Computed values

We ran HSE on tetragonal BaLa2Ag3 in P4/mmm, #123 and found that its lowest optical phonon at the zone centre (negative if imaginary) is 37.69 cm⁻¹.

We ran LDA on monoclinic SnFBr in C2/m, #12 (pressure: 8 GPa) and found that its lowest optical phonon at the zone centre (negative if imaginary) is 53.51 cm⁻¹.

When cubic CdAg5 in F-43m, #216 is calculated with MACE-MPA-0 (machine-learned potential), the lowest optical phonon at the zone centre (negative if imaginary) is -48.27 cm⁻¹.

We ran GGA-PBEsol on orthorhombic Nb2Ni3 in Immm, #71 and found that its lowest optical phonon at the zone centre (negative if imaginary) is 93.24 cm⁻¹.

When rhombohedral Hg5SSe4 in R3m, #160 is calculated with GGA-PBEsol, the lowest optical phonon at the zone centre (negative if imaginary) is 17.07 cm⁻¹.

We ran CHGNet 0.3.0 (machine-learned potential) on tetragonal TiVO4 in I-4m2, #119 and found that its lowest optical phonon at the zone centre (negative if imaginary) is 71.14 cm⁻¹.

When hexagonal Pt2Ge in P63/mmc, #194 is calculated with r²SCAN, the lowest optical phonon at the zone centre (negative if imaginary) is -126.7 cm⁻¹.

We ran r²SCAN on orthorhombic BaCaMgTe3 in Cmcm, #63 (biaxial ε∥ = -3%, (100) plane) and found that its lowest optical phonon at the zone centre (negative if imaginary) is 29.86 cm⁻¹, its mean electronic relative permittivity is 6.004 and its long-wavelength refractive index (mean over directions) is 2.450.

When tetragonal Sr2GeO4 in I4/mmm, #139 is calculated with r²SCAN, the lowest optical phonon at the zone centre (negative if imaginary) is 131.9 cm⁻¹, the mean lattice thermal conductivity at 300 K is 9.960 W/(m K), the lattice thermal conductivity across the c axis at 300 K is 10.62 W/(m K), the lattice thermal conductivity along the c axis at 300 K is 8.648 W/(m K) and the mean lattice thermal conductivity at 300 K with a single isotope of each element is 10.02 W/(m K).

When trigonal K2Mg2Si2O7 in P-31m, #162 is calculated with LDA, the lowest optical phonon at the zone centre (negative if imaginary) is 136.3 cm⁻¹.

When hexagonal PtCuAl2 in P-6m2, #187 is calculated with SOGGA11, the lowest optical phonon at the zone centre (negative if imaginary) is 70.52 cm⁻¹.

We ran BEEF-vdW on trigonal KSbS2 in P-3m1, #164 and found that its lowest optical phonon at the zone centre (negative if imaginary) is -26.56 cm⁻¹.

We ran GGA-PBEsol on orthorhombic Mn2SnSe4 in Cmmm, #65 (in the Mn2SnS4 lattice) and found that its lowest optical phonon at the zone centre (negative if imaginary) is 60.49 cm⁻¹.

We ran MACE-MPA-0 (machine-learned potential) on ε-FeSi-type NiSi (biaxial ε∥ = -3%, (001) plane) and found that its lowest optical phonon at the zone centre (negative if imaginary) is 131.2 cm⁻¹.

We ran GGA-PBEsol on Ga5AlN4As2 in P3m1 and found that its lowest optical phonon at the zone centre (negative if imaginary) is 37.41 cm⁻¹.

When L12 Mn3Ge (+2% equibiaxial strain in (001), other strain components zero) is calculated with HSEsol (remark: doubtful), the lowest optical phonon at the zone centre (negative if imaginary) is 145.6 cm⁻¹.

We ran GGA-PBEsol on cubic La2GaGe in Fm-3m, #225 and found that its lowest optical phonon at the zone centre (negative if imaginary) is 113.1 cm⁻¹.

We ran GGA-PBEsol on zircon-type LuPO4 in I41/amd (+3% uniaxial strain along [001]) and found that its lowest optical phonon at the zone centre (negative if imaginary) is 122.1 cm⁻¹, its mean lattice thermal conductivity at 300 K is 10.75 W/(m K), its lattice thermal conductivity across the c axis at 300 K is 10.39 W/(m K), its lattice thermal conductivity along the c axis at 300 K is 11.47 W/(m K) and its mean lattice thermal conductivity at 300 K with a single isotope of each element is 10.77 W/(m K). When unstrained LuPO4 (I41/amd) is measured, the thermal conductivity is 11.97 W/(m K) (polycrystal, 98% dense, 293 K, from thermal diffusivity and specific heat).

When ZrMoZn4 in F-43m (+1% biaxial strain in the (111) plane, other dimensions held) is calculated with r²SCAN, the lowest optical phonon at the zone centre (negative if imaginary) is 99.11 cm⁻¹.

We ran r²SCAN on Mg4ZnS3Se2 in R3m (-1% biaxial strain in the (0001) plane) and found that its lowest optical phonon at the zone centre (negative if imaginary) is 36.50 cm⁻¹, its mean electronic relative permittivity is 4.321, its long-wavelength refractive index (mean over directions) is 2.079 and its birefringence (extraordinary less ordinary index) is -0.034.

When trigonal B4N2PAs in P3m1, #156 (pressure: 6 GPa) is calculated with HISS, the lowest optical phonon at the zone centre (negative if imaginary) is 144.9 cm⁻¹.

When hexagonal Ta3RuN4 in P-6m2, #187 is calculated with GGA-PBEsol, the lowest optical phonon at the zone centre (negative if imaginary) is -184.4 cm⁻¹.

When Cu2SiS3 in Imm2 is calculated with MACE-MPA-0 (machine-learned potential), the lowest optical phonon at the zone centre (negative if imaginary) is 72.96 cm⁻¹.

We ran r²SCAN on cubic HfPtSi in F-43m, #216 (pressure: 5 GPa) and found that its lowest optical phonon at the zone centre (negative if imaginary) is 192.9 cm⁻¹, its mean lattice thermal conductivity at 300 K is 28.02 W/(m K) and its mean lattice thermal conductivity at 300 K with a single isotope of each element is 29.16 W/(m K).

We ran GGA-PBEsol on monoclinic Rh3Pt2Ni in C2/m, #12 and found that its lowest optical phonon at the zone centre (negative if imaginary) is 103.8 cm⁻¹.

We ran GGA-PBEsol on tetragonal ZnLaSn in I4/mmm, #139 and found that its lowest optical phonon at the zone centre (negative if imaginary) is 31.15 cm⁻¹, its resistivity from phonons at 300 K (in the basal plane) is 84.40 μΩ cm, its resistivity from phonons at 300 K (along c) is 128.9 μΩ cm, its electron-phonon coupling constant λ is 0.648 and its electrons' mean free path at 300 K is 3.266 nm.

We ran PET-OMat-S (machine-learned potential) on cubic CaMgAgY in F-43m, #216 (+1.2% uniaxial strain parallel to [110]) and found that its lowest optical phonon at the zone centre (negative if imaginary) is 65.05 cm⁻¹.

When MnNi5 in Cmmm is calculated with r²SCAN, the lowest optical phonon at the zone centre (negative if imaginary) is 188.9 cm⁻¹.

We ran SOGGA on rhombohedral HfGeS2 in R-3m, #166 and found that its lowest optical phonon at the zone centre (negative if imaginary) is 36.36 cm⁻¹.

When AlB2-type NbB2 (biaxial ε∥ = -1.6%, (10-10) plane) is calculated with PBEsol+SOC, the lowest optical phonon at the zone centre (negative if imaginary) is 439.2 cm⁻¹.

When trigonal Ga3PSb2 in P3m1, #156 ([0001]–[11-20] shear strain: +1.5%) is calculated with r²SCAN, the lowest optical phonon at the zone centre (negative if imaginary) is 44.06 cm⁻¹.

When V4MoAl in P4/mmm (at 4 GPa) is calculated with r²SCAN, the lowest optical phonon at the zone centre (negative if imaginary) is 101.4 cm⁻¹.